Computed values

| formula | space group | system | lab value | theory | remark | theoretical energy gap [eV] |
|---|---|---|---|---|---|---|
| ordered Ca0.5Sr0.5SnO3 | P4/mmm, tetragonal | - | - | HSE06@PBE | - | 3.32 |
| ordered Al0.5Ga0.5As | Cm, monoclinic | - | - | HSE06@PBE | - | 1.71 |
| C3N6Sc2 | C2/m, monoclinic | - | - | HSE06 | - | 3.60 |
| ordered Mg0.5Zn0.5Te | F-43m, cubic | - | - | HSE06 | - | 2.28 |
| NaLi2PH2 | Pmc21 | - | - | G0W0 with spin-orbit coupling | - | 3.69 |
| ordered Mg0.5Cd0.5Se | P3m1, trigonal | - | - | HSE06@PBE | - | 2.24 |
| NaLaTiReO6 | P21 | - | - | HSE06 | - | 1.70 |
| LaReW | Imma, orthorhombic | - | - | r2SCAN | - | 0.00 |
| NaIn | Fd-3m | - | - | LDA | - | 0.00 |
| Ba2NiO5Ti | Pmmm, orthorhombic | - | - | HSE06 | - | 2.27 |
| GeHg2Se4 | I-4, tetragonal | - | band gap 1.17 eV (low-temperature tetragonal) | DD-r²SCANH with spin-orbit coupling | - | 1.19 |
| As2NdPd2 | I4/mmm, tetragonal | - | - | revTPSS | - | 0.00 |
| BCa3N3 | P4/mmm, tetragonal | - | - | PBEsol | - | 0.50 |
| AgCdITe | R3m, rhombohedral | - | - | DD-RSH-CAM with spin-orbit coupling | - | 2.19 |
| ordered Cd0.25Mg0.25Zn0.5Te | Pm, monoclinic | - | - | LDA | - | 1.03 |
| ordered In0.5Ga0.25Al0.25N | I-4, tetragonal | +3% biaxial strain in the (001) plane | - | WC | - | 0.71 |
| GeLiNdO4 | Pbcn, orthorhombic | - | - | HSE06 | 4f levels left out | 6.15 |
| CuLuSrTe3 | Cmcm, orthorhombic | - | - | HSE06 | - | 1.25 |
| cubic perovskite BaO3Ti | - | -2.4% uniaxial strain along [110] | unstrained BaO3Ti (Pm-3m): band gap 3.41 eV (thermal gap from high-temperature equilibrium conductivity (above 600 C), conductivity minimum vs PO2) | RPBE | - | 1.72 |
| rock-salt ScS | Fm-3m | +2% biaxial strain in the (111) plane | unstrained ScS (Fm-3m): band gap 0 eV (metallic, no gap) | RPBE | - | 0.00 |
| Cu2O4PbTi | I-4m2, tetragonal | at 10 GPa | - | PBE | - | 0.00 |
| BLiO2 | P21, monoclinic | - | BLiO2 (P21/c): optical gap 7.56 eV (vacuum-UV transmission cutoff) | HSE06 | - | 7.25 |
| CaO4S | I41/amd, tetragonal | - | - | an optimally tuned hybrid | - | 10.39 |
| In3La3SnTe7 | R3, rhombohedral | - | - | DD-r²SCANH with spin-orbit coupling | - | 1.28 |